Simulation summary

RbMg4BiSb2 (P4/mmm)
functional: r2SCAN meta-GGA
r²SCAN energy gap without spin-orbit interaction: 0.88 eV

YSiTe3 (P-31m)
functional: r²SCAN+rVV10 and r²SCAN
Fröhlich α (electrons): 0.556
electron polaron binding energy: 13 meV
electron polaron effective mass: 0.50 m_0
Fröhlich polaron coupling constant for holes: 0.708
hole-polaron binding energy Eb: 17 meV
average ħω_LO: 24 meV

ZrCrAs₂ (P3̄m1, No. 164)
functional: r²SCAN+DMFT at 600 K with a fixed double counting
DMFT magnetic-ion character of the band-edge states (lesser of the two edge values, 0 if there is no gap or a broad band defines it): 0.00 %

Y₃In₃HfSe₈ (R3̄m, No. 166)
functional: r²SCAN+rVV10 and r²SCAN
Fröhlich α (electrons): 1.68
electron polaron binding energy: 34 meV
Fröhlich polaron coupling constant for holes: 1.06
hole-polaron binding energy Eb: 22 meV
polaron effective mass mp* (holes): 0.29 m_0
average ħω_LO: 21 meV

LaCuGeI (R3̄m, No. 166)
functional: r²SCAN+D3(BJ)
calculated bandgap energy: 0.0 eV

HgCdBr₂ (R3̄m, No. 166)
functional: r²SCAN+rVV10
E_above_hull: 80 meV/atom
cohesive energy per atom: 1.97 eV atom⁻¹
theoretical density: 6.36 g/cm3
formation energy per atom including spin-orbit coupling: -0.681 eV atom⁻¹

NbPtSi on GaN(0001)
functional: r2SCAN meta-GGA
specific interface energy γi: 2.15 J/m2

FeSi-type ZrSb(110), terminated by Sb over ZrSb
functional: r2SCAN meta-GGA
Δz of surface Sb (positive away from the slab center): 0.01 angstrom

BeSeO3·H2O (P212121)
functional: r2SCAN meta-GGA
remark: signs depend on the cell's orientation
piezoelectric tensor component e14: 0.16 C/m²
piezoelectric tensor component e25: 0.08 C/m²
piezoelectric tensor component e36: -0.04 C/m²

zirconium(IV) molybdate (C2/m, No. 12), vacancy on the O sublattice, lattice site 4i, frac. coords [0.16, 0, 0.28]
functional: r²SCAN+rVV10 with HSE06 band edges
remark: further charges may be stable
full width at half maximum of the emission band at 300 K for hole capture at charge +1: 0.77 eV

KAuPaTe3 (Cmcm)
functional: HSE06 hybrid DFT
calculated Eg (direct): 1.66 eV

DyAgSe2 (I41md)
functional: HSE06 hybrid DFT
remark: 4f levels left out
calculated Eg (direct): 2.52 eV

Co2GeO3 (P-1)
functional: r²SCAN+U and HSE06
vibrational frequency with the highest IR intensity: 430 1/cm
intensity of the strongest infrared line: 756 km/mol
sum of IR intensities: 3906 km/mol
maximum polar-mode LO frequency ωLO: 705 1/cm

Pt₂SbS₄ (I4₁/a, No. 88)
functional: r2SCAN meta-GGA
plasma frequency ωp: 1.72 eV
Fermi velocity vF (rms): 2.56 ×10⁵ m/s
product of resistivity and mean free path: 46.2 ×10⁻¹⁶ Ω m²
minimum unscreened plasma frequency: 0.90 eV
plasma frequency along the direction where it is highest: 2.01 eV
best-axis ρλ: 35.5 ×10⁻¹⁶ Ω m²

NH₄CuPO₄·H₂O (P2₁/c, No. 14)
functional: r²SCAN+U+rVV10
calculated Eg (direct): 2.65 eV

TbPdAs (Pnma, No. 62), compare: elements
functional: DFT-LDA
remark: 4f levels left out
calculated LDA band gap: 0.00 eV

BaMgAuZn₂ (Imm2, No. 44)
functional: r2SCAN meta-GGA
plasma frequency ωp: 4.99 eV
Fermi velocity vF (rms): 6.13 ×10⁵ m/s
product of resistivity and mean free path: 13.3 ×10⁻¹⁶ Ω m²
minimum unscreened plasma frequency: 4.61 eV
plasma frequency along the direction where it is highest: 5.28 eV
best-axis ρλ: 11.9 ×10⁻¹⁶ Ω m²

CaSO4 (Pmn21)
functional: r2SCAN meta-GGA
elastic tensor component C44: 34.1 GPa
elastic tensor component C55: 20.2 GPa
elastic tensor component C66: 19.3 GPa

NbVGe₄ (C2/m, No. 12)
functional: r2SCAN meta-GGA
real part of the dielectric constant at a wavelength of 633 nm: 10
Im(ε) at 633 nm: 24

C18H20CuN4O6 (P-1)
functional: r²SCAN+rVV10
elastic tensor component C44: 6.2 GPa
elastic tensor component C55: 14.5 GPa
elastic tensor component C66: 8.6 GPa
elastic tensor component C14: -4.4 GPa
elastic tensor component C15: -7.0 GPa
elastic tensor component C16: 8.9 GPa

amorphous Ti-Al-Nb-O (cation ratio Ti:Al:Nb = 71:20:9)
functional: r²SCAN+rVV10
remark: a learned potential made the glass
constant-volume specific heat (harmonic approximation, 100 K): 0.225 J/g·K
constant-volume specific heat (harmonic approximation, 150 K): 0.376 J/g·K
constant-volume specific heat (harmonic approximation, 200 K): 0.500 J/g·K
constant-volume specific heat (harmonic approximation, 250 K): 0.594 J/g·K
constant-volume specific heat (harmonic approximation, 300 K): 0.665 J/g·K
constant-volume specific heat (harmonic approximation, 400 K): 0.757 J/g·K

RuRh5Al6 (Immm)
functional: r2SCAN meta-GGA
electric field gradient Vzz at Ru: -1.49 ×10²¹ V/m²
asymmetry parameter of the electric field gradient at Ru: 0.46
modulus of the ruthenium nuclear quadrupole coupling e²Qq/h: 16.6 MHz
highest ν_NQR(Ru): 4.79 MHz

Pr₂PdO₄ (I4/mmm, No. 139)
functional: r2SCAN meta-GGA
remark: 4f moments left out
magnetization M: 0.0 μ_B/atom

alpha-TeO2 (P41212), (101) surface, ending in Te over O
functional: r2SCAN meta-GGA
Δz of surface Te (positive away from the slab center): -0.18 angstrom

InGaZnO4 (P2/m), Sn on In's site next to a vacancy of Ga, an ordered alloy
functional: HSE06 hybrid DFT
remark: the host may rearrange around v_Ga(0); v_Ga can rearrange into a lower defect
binding energy of the complex (Fermi level in the middle of the gap, positive = bound): 0.58 eV
binding energy of the complex (neutral pair from neutral constituents, positive = bound): 1.44 eV

magnesium orthogermanate (Imma, No. 74)
functional: r²SCAN+rVV10
volume: 10 Å3/atom
experiment: Mg2GeO4 (Fd-3m): volume = 10.01 Å³/atom (diffraction)

La₃In₂Ga (P3̄m1, No. 164), ε_[112̄0] = -0.75%, uniaxial
functional: DFT (PBEsol)
lowest q = 0 optical phonon frequency ν_opt (minus sign if imaginary): 59.25 1/cm

Sr₂Au₄SnGe₃ (P4̄m2, No. 115)
functional: r2SCAN meta-GGA
real part of the dielectric constant at a wavelength of 633 nm: -3.4
Im(ε) at 633 nm: 11

monoclinic ZrO2 (P21/c), Sr on Zr's site next to a vacancy of O
functional: PBE0
remark: the host may rearrange around Sr_Zr–v_O(+2)
transition level (2+/0) above Ev: 1.28 eV

Y2InGa2 (P4/mbm), (201) surface
functional: r2SCAN meta-GGA
surface energy γ: 1.1 J/m2

Ti5Fe (P4/mmm)
functional: TM
density of states within about 0.2 eV of the Fermi energy: 1.185 states/eV per atom

barium carbonate (C2/c, No. 15)
functional: HSE06 hybrid DFT
calculated bandgap energy: 6.3 eV